First-principles data

WC gives Ge2STe [Cm] (-0.5% biaxial strain in the (001) plane) a volume of 22.6 Å³ per atom.
r²SCAN gives AgBi₃O₂(PO₄)₂ [P1] an electrons per atom (filled shells, Ag 4d) of 9.9, a band centre from the valence band top (filled shells, Ag 4d) of -1.64 eV, an electrons per atom (filled shells, Bi 6s) of 1.8, a band centre from the valence band top (filled shells, Bi 6s) of -8.75 eV, an electrons per atom (filled shells, Bi 6p) of 1.3 and a band centre from the valence band top (filled shells, Bi 6p) of -4.59 eV.
r²SCAN gives MgZr [Pm3̄m] a net moment of 0.00 μB per atom.
r²SCAN predicts that Cu2PdGe [I-4m2] has a states at the Fermi level of 0.40 per eV per atom.
HSE gives the calcium-calcium pair (Ca_Al–Ca_Al) in w-aluminum nitride a net spin moment (charge 0) of 2 μB, a net spin moment (charge -1) of 1 μB and a net spin moment (charge -2) of 0 μB.
r²SCAN with HSE06 band edges gives S vacancy in sulvanite-type Cu3TaS4 [P-43m] (in the growth that favours it most) (remark: further charges may be stable) a formation energy with Fermi level at valence band top (charge +1) of 2.09 eV, a formation energy with Fermi level at valence band top (charge 0) of 3.17 eV, a formation energy with Fermi level at valence band top (charge -1) of 5.56 eV and a formation energy with Fermi level at valence band top (charge -2) of 8.71 eV.
GGA-PBEsol predicts that Y2Zr2Ir4AlGa [C222] has a density of states within about 0.4 eV of the Fermi level of 0.687 states/eV per atom and a highest zone-centre vibration of the computed cell of 359.3 cm⁻¹.
r²SCAN predicts that Hf₃Rh₂Sn₃ [P6̄2m] has a width of hyperbolic range of 0.00 eV and a mean interband ε2 from 800 to 2500 nm of 45.
r²SCAN gives MgBeS₂ [P4̄m2] a mean Bader basin volume (Mg) of 6.1 Å³, a mean Bader basin volume (Be) of 2.2 Å³ and a mean Bader basin volume (S) of 32.5 Å³.
r²SCAN+U predicts that scheelite-type calcium tungsten oxide has a volume of 13.0 Å³ per atom. As measured, it has a volume of 13.03 Å³/atom (diffraction).
r²SCAN predicts that Ca₄MnTa₃N₈ [R3̄m] has a states at the Fermi level per eV per atom of its element (Ca 3d) of 0.15, a states at the Fermi level per eV per atom of its element (Mn 3d) of 0.77, a states at the Fermi level per eV per atom of its element (Ta 5d) of 0.41 and a states at the Fermi level per eV per atom of its element (N 2p) of 0.15.
r²SCAN predicts that geikielite (magnesium metatitanate) has a mean linear thermal expansion (100 K) of 2.3 ppm/K, a mean linear thermal expansion (200 K) of 6.2 ppm/K, a mean linear thermal expansion (300 K) of 8.2 ppm/K, a mean linear thermal expansion (400 K) of 9.2 ppm/K, a mean linear thermal expansion (500 K) of 9.7 ppm/K and a mean linear thermal expansion (700 K) of 10.2 ppm/K. When MgTiO3 (R-3) is measured, the linear thermal expansion coefficient is 9.2 10⁻⁶/K (313 to 673 K, commercial dielectric ceramic grade).